Task: estimate the r2SCAN meta-GGA result for cubic Mo6GaGe (space group No. 200).
Answer: longitudinal sound velocity vl (polycrystalline) 6.529 km/s, polycrystalline transverse sound velocity 3.616 km/s and ΘD (elastic) 485.4 K

Task: estimate the HSE06 hybrid DFT result for Tl2ZrI5Cl (space group I4mm).
Answer: calculated band-gap energy 2.13 eV

Q: What does DFT (PBEsol) give for orthorhombic Ag2HgSiS4 (space group No. 31) (remark: doubtful)?
A: The static k value is 13.3.

Q: What does r2SCAN meta-GGA give for monoclinic La3Ru2Ga4 (space group No. 12)?
A: The bare Drude plasma energy is 2.66 eV, the minimum Drude plasma frequency over polarization directions is 2.13 eV, the ħω of the lowest plasmon is 12.86 eV, the solar absorptance of an opaque sample is 44 %, the VLT (10 nm film) is 25 % and the spectral width of the hyperbolic regime is 0.00 eV.

Task: estimate the r2SCAN meta-GGA result for HfTiSbP (space group P-6m2).
Answer: minimum Ti–P interatomic distance 2.47 angstrom, minimum Hf–P interatomic distance 2.56 angstrom, minimum Ti–Sb interatomic distance 2.83 angstrom and minimum Hf–Sb interatomic distance 2.91 angstrom

Task: estimate the r2SCAN+rVV10 result for the 119Sn Mössbauer parameters of monoclinic Sn2P2Se6 (space group No. 7).
Answer: average isomer shift relative to CaSnO3 or SnO2 3.76 mm/s

Q: What does r2SCAN+rVV10 give for wurtzite-derived Mg2SbN3 (space group Cmc21)?
A: The shear modulus is 64 GPa and the modulus of elasticity in tension is 164 GPa.

Task: estimate the DFT (PBEsol) result for SrCaS6 (space group P-4).
Answer: bulk modulus K 48 GPa

Task: estimate the HSE06 with spin–orbit coupling result for MgSe/MgS0.8125Se0.1875 on InP(001).
Answer: barrier height for electrons going from the first layer to the second layer 0.0946 eV, barrier height for holes going from the first layer to the second layer 0.360 eV, calculated band gap Eg of the first layer 3.52 eV and calculated band gap Eg of the second layer 3.98 eV

Q: What does r2SCAN with spin–orbit coupling give for mobile holes (h⁺) in orthorhombic Ca4Bi6O13 (space group No. 38)?
A: The max. power factor/τ (T = 300 K) is 8.1 ×10¹⁰ W/(m K² s), the max. power factor/τ (T = 600 K) is 13 ×10¹⁰ W/(m K² s) and the max. power factor/τ (T = 900 K) is 16 ×10¹⁰ W/(m K² s).

Task: estimate the HSE06 hybrid DFT result for monoclinic Ba6PbGe14Si9O54 (space group No. 6).
Answer: bandgap calculated with spin–orbit coupling (SOC) 4.20 eV

Task: estimate the DFT (PBEsol) result for trigonal BaMgZn2Al2 (space group No. 164).
Answer: average DOS within approximately ±0.4 eV of the Fermi level 0.465 states/eV per atom

Q: What does DFT (PBEsol) give for tetragonal Sr4GeS5 (space group No. 79)?
A: The ΔEf is -1.80 eV/atom.

Q: What does HSE06 hybrid DFT give for O replacing N (site 3 of 4) in trigonal Ta3W3C2N4 (space group No. 156) (1 of 16 replaced) (remark: doubtful: the cell isn't fully relaxed)?
A: The average DOS within approximately ±0.4 eV of the Fermi level is 0.183 states/eV per atom.

Q: What does r2SCAN meta-GGA give for a Sc3CoC4/AlGaN2(000-1) Schottky contact?
A: The interfacial energy γ is -0.09 J/m^2.

Q: What does DFT (PBEsol) give for Mg3BN3 (space group P4/mmm) (at 5 GPa)?
A: The volume is 10.3 Å3/atom.
In the lab, Mg3BN3 (P63/mmc) at ambient pressure shows a volume of 12.46 Å³/atom (diffraction).

Task: estimate the r2SCAN+rVV10 shifted to the HSE06 gap result for orthorhombic Cs2AuNbS4 (space group No. 70).
Answer: refractive index in the long-wavelength limit 2.26, electronic part of the relative permittivity (εel) 5.11, n(589 nm) 2.44, zero-frequency electronic birefringence Δn(0) 0.186, Δn(589 nm) 0.211 and absorption threshold for vertical transitions at α = 1 μm⁻¹ 2.72 eV

Q: What does r2SCAN meta-GGA give for orthorhombic ScZrFe2GeSi (space group No. 51)?
A: The calculated density is 6.00 g/cc, the energy relative to competing phases is 30 meV per atom, the cohesive energy is 5.22 eV/atom and the N(EF) is 0.48 per eV per atom.

Q: What does r2SCAN meta-GGA give for hexagonal ErAgPb (space group No. 189)?
A: The R(450 nm) is 55 %, the R(550 nm) is 53 %, the R(633 nm) is 49 % and the R(650 nm) is 49 %.

Q: What does GW (G0W0@r2SCAN) give for clinopyroxene CaMgSi2O6?
A: The calculated minimum direct band gap is 8.52 eV, the Z(VBM) is 0.81 and the Z(CBM) is 0.86.

Task: estimate the HSE06 hybrid DFT result for the (1 0 0) surface of monoclinic SrSi7N10 (space group No. 7) (terminated by a half-occupied layer of Sr over N, from the bulk band edges).
Answer: surface ionisation energy 6.21 eV

Task: estimate the r2SCAN meta-GGA result for trigonal BaMgIn2Ga2 (space group No. 164).
Answer: ΔEf -0.35 eV/atom

Task: estimate the r2SCAN+D4 result for the (0001) surface of trigonal PtTeSe (space group No. 156).
Answer: surface formation energy 0.24 J/m^2

Q: What does r2SCAN+rVV10 give for monoclinic KNa2AcBi2Se6 (space group No. 12)?
A: The calculated band-gap energy is 2.40 eV.

Task: estimate the r2SCAN meta-GGA result for half-Heusler TiNiPb (space group No. 216).
Answer: density of states effective mass for electrons 2.2 m0, 300 K effective density of conduction-band states NC 8.2e+19 cm^-3, energy separation to the next conduction band 0.71 eV, hole effective mass mh* 1.1 m0, hole density-of-states effective mass 3.3 m0 and effective density of states in the valence band at 300 K 1.5e+20 cm^-3

Task: estimate the r2SCAN meta-GGA result for WNiRh (space group Imm2).
Answer: ρλ along the worst axis 19.0 ×10⁻¹⁶ Ω m²

Q: What does r2SCAN meta-GGA give for hexagonal NbFe3 (space group No. 194)?
A: The Fermi-level DOS projected onto Nb 4d orbitals (per eV per Nb atom) is 1.38 and the Fermi-level DOS projected onto Fe 3d orbitals (per eV per Fe atom) is 0.74.

Task: estimate the HSE03 result for hexagonal AuZn5 (space group No. 189).
Answer: calculated band-gap energy 0.00 eV

Task: estimate the r2SCAN meta-GGA result for SrRhIrGa2 (space group I-4m2).
Answer: 4d-projected electron count per Rh site in the occupied bands 8.5, occupied Rh 4d band center relative to the Fermi level -2.39 eV, 5d-projected electron count per Ir site in the occupied bands 8.2, occupied Ir 5d band center relative to the Fermi level -2.61 eV, 4s-projected electron count per Ga site in the occupied bands 1.2 and occupied Ga 4s band center relative to the Fermi level -6.97 eV

Q: What does r2SCAN meta-GGA give for Mo5Cr (space group Cmmm) (remark: metallic, and in good metals electrons carry most of the heat)?
A: The bulk modulus divided by modulus of rigidity is 2.00, the longitudinal wave velocity is 6.44 km/s, the transverse sound velocity is 3.53 km/s, the vm is 3.93 km/s, the T_Debye is 474 K and the minimum lattice thermal conductivity is 1.2 W/mK.

Task: estimate the the RPA on formation and cohesion (on r2SCAN's orbitals) result for Ba2(BO3)Br (space group P-3m1).
Answer: E_coh (RPA) 5.53 eV/atom and RPA formation energy -2.99 eV/atom

Task: estimate the r2SCAN meta-GGA result for tetragonal La2GaAl7 (space group No. 99).
Answer: Fermi-level DOS projected onto La 5d orbitals (per eV per La atom) 0.80, Fermi-level DOS projected onto La 4f orbitals (per eV per La atom) 0.17, Fermi-level DOS projected onto Ga 4s orbitals (per eV per Ga atom) 0.16, Fermi-level DOS projected onto Ga 4p orbitals (per eV per Ga atom) 0.27 and Fermi-level DOS projected onto Al 3p orbitals (per eV per Al atom) 0.22